Simulation summary

crystal; space group; system; functional; result; experiment
Ba2 Mg1 O7 Si2; P-42_1m; -; r²SCAN; bulk elastic modulus 90 GPa; Ba2 Mg1 O7 Si2 (C2/c): bulk modulus 85 GPa (high-pressure synchrotron X-ray diffraction)
Ac2 Br1 N1 S1; C2/m; -; r2SCAN+rVV10; "electron occupation of the 6d subshell per actinium atom 1.6; DOS-weighted average of E − E_VBM over occupied Ac 6d states -2.54 eV; electron occupation of the 5f subshell per actinium atom 0.4; DOS-weighted average of E − E_VBM over occupied Ac 5f states -2.26 eV; electron occupation of the 2p subshell per nitrogen atom 3.8; DOS-weighted average of E − E_VBM over occupied N 2p states -0.92 eV"; -
La6 Mo1 O12(21-34) surface; R-3; outermost layer 2 O, subsurface La6MoO8, from the bulk band edges; HSE; surface ionization potential 5.71 eV; -
Na4Cr2O8·3H2O; Fdd2; -; r²SCAN; "electron effective mass along the c axis 10 m_0; a-axis electron effective mass 22 m_0"; -
La2 Mo2 O9; P1; hole transport; r2SCAN + SOC; "Seebeck coefficient S at T = 300 K and doping concentration 1e+18 cm⁻³ 683 uV/K; Seebeck coefficient S at T = 300 K and doping concentration 1e+19 cm⁻³ 485 uV/K; Seebeck coefficient S at T = 300 K and doping concentration 1e+20 cm⁻³ 288 uV/K; Seebeck coefficient S at T = 300 K and doping concentration 1e+21 cm⁻³ 91 uV/K"; -
In1 Ir2 Rh1 Sn2 Y3; Amm2; -; r²SCAN; density of states at the Fermi energy including spin-orbit interaction 0.76 per eV per atom; -
Ga1 Ti2; Cmcm; -; r²SCAN; cell volume per atom 16.1 A^3/atom; Ga1 Ti2 (P63/mmc): volume 16.15 Å³/atom (diffraction)
Cu4 Mo1 O16 W3; P1; -; r²SCAN; "energy above hull (E_hull) 4 meV/atom; E_coh 5.53 eV per atom; crystallographic density D_x 7.20 g/cm3; energy of formation including the spin-orbit interaction -1.751 eV per atom"; -
ZrTi2Sb3; Pmc21; -; r²SCAN; "elastic tensor component C44 42.2 GPa; elastic tensor component C55 83.8 GPa; elastic tensor component C66 52.1 GPa"; -
Ca5 Cu1 In4; P4/mmm; -; r²SCAN; density of electronic states at ε_F 0.48 per eV per atom; -
Al1 Ca3 Sb4 Y1; Pnma; non-spin-polarized; r²SCAN; calculated E_g^dir 0.42 eV; -
YZn3N3; P63/mmc; -; HSE; formation energy per atom -0.52 eV per atom; -
Pd1 Te1 Y2; Cmcm; -; r2SCAN+rVV10; "λ at the reflectance dip 410 nm; reflectance at the dip 30 %"; -
Pd1 Ru4 Ti5; P4/mmm; -; r²SCAN; bulk elastic modulus 214 GPa; -
Ru1 S4 Sr2; I4/mmm; at a pressure of 2 GPa; r²SCAN; DOS within ~0.2 eV of E_F 0.622 states/eV per atom; -
F7 Fr2 Re1; C2/c; -; r²SCAN; "Re–F nearest-neighbor distance 1.94 Å; Fr–F nearest-neighbor distance 2.98 Å"; -